Calculated properties

* Mg₃Pr (space group No. 225): r2SCAN DOS at the Fermi level 0.45 per eV per atom
* FeOCl (space group No. 59): PBE (remark: in its own antiferromagnetic order) net magnetization 0.00 μB per atom
* FeCo4Zn (space group Cmmm): r2SCAN Bader volume averaged over Fe sites 11.2 Å³, Bader volume averaged over Co sites 11.5 Å³, Bader volume averaged over Zn sites 11.2 Å³
* HgTl₂SiSe₄ (space group No. 121), shear strain of +3.6% between the [110] and [001] directions: r2SCAN lowest optical phonon frequency at Γ (imaginary shown as negative) 21.09 cm^-1
* CuZnF5 (space group C2/c), neutral F vacancy (site 3 of 3), 28-atom cell: HSE06 (remark: not the ground state; doubtful) calculated maximum bandgap in the neighbourhood of the Fermi energy 2.134 eV
* Ti5Si3C (space group P63/mcm), (0001) surface, ending in half a plane of Ti2C over Ti3Si3: r2SCAN workfunction 3.22 eV
* IrBe5 (space group F-43m): r2SCAN formation energy per atom -0.43 eV per atom
* In₃AsSe₃ (space group No. 31): HSE06 with spin–orbit coupling thermopower S (undoped, a direction, 600 K) -389 uV/K, thermopower S (undoped, a direction, 900 K) -258 uV/K, Seebeck coefficient Sb of the undoped material at 600 K -888 uV/K, Seebeck coefficient Sb of the undoped material at 900 K -607 uV/K, undoped c-axis Seebeck coefficient at 600 K -756 uV/K, undoped c-axis Seebeck coefficient at 900 K -528 uV/K
* 1T-SiTe₂, -1% strain applied along the [11-20] axis: HSE06+D3(BJ) lowest optical phonon frequency at Γ (imaginary shown as negative) 88.91 cm^-1
* Ga₃La₁₀Ge₃ (space group No. 189): r2SCAN number of electrons per f.u. not assigned to any atom 0.05
* Al₃Ni₄Ti₂ (space group No. 164): r2SCAN titanium electric field gradient (Vzz) 0.05 ×10²¹ V/m², EFG asymmetry parameter η at the Ti site 0.00, Ti quadrupolar coupling magnitude 0.301 MHz, highest pure quadrupole resonance frequency of titanium 0.064 MHz
* Rb2CoPdCl6 (space group R-3m): r2SCAN+U Rb 4p orbital occupancy per atom 6.0, occupied Rb 4p band center relative to the valence band maximum -9.12 eV, Co 3d orbital occupancy per atom 7.3, occupied Co 3d band center relative to the valence band maximum -3.36 eV, Pd 4d orbital occupancy per atom 8.6, occupied Pd 4d band center relative to the valence band maximum -2.10 eV
* CdSiP₂ chalcopyrite: r2SCAN lowest optical phonon frequency at Γ (imaginary shown as negative) 69.37 cm^-1, direction-averaged lattice contribution to the thermal conductivity at 300 K 12.87 W/(m·K), κph(300 K) perpendicular to the c axis 13.21 W/(m·K), κL,c(300 K) 12.18 W/(m·K), orientation-averaged phonon thermal conductivity at 300 K for isotopically pure material 13.25 W/(m·K) [lab value: thermal conductivity 13.6 W/(m K) (chalcopyrite, single crystal), thermal conductivity 13.6 W/(m K) (295 K)]
* InCdAsS (space group No. 160), As vacancy, at the defect's most favorable μ limit: r2SCAN+rVV10 with HSE06 band edges (remark: further charges may be stable) defect formation energy ΔHD,q (q = +3, EF = EV) 1.51 eV, defect formation energy ΔHD,q (q = +2, EF = EV) 1.71 eV, defect formation energy ΔHD,q (q = +1, EF = EV) 1.31 eV, defect formation energy ΔHD,q (q = 0, EF = EV) 1.94 eV, defect formation energy ΔHD,q (q = -1, EF = EV) 2.68 eV
* Au₂Cs₃Br₁₁ (001) (space group No. 14), outermost layer Br, subsurface Br and AuBr, from the bulk band edges: HSE06 valence band maximum below the vacuum level 7.14 eV
* CoMoAs (space group No. 62): r2SCAN magnetization 0.019 T, spin polarisation at the Fermi level 37 %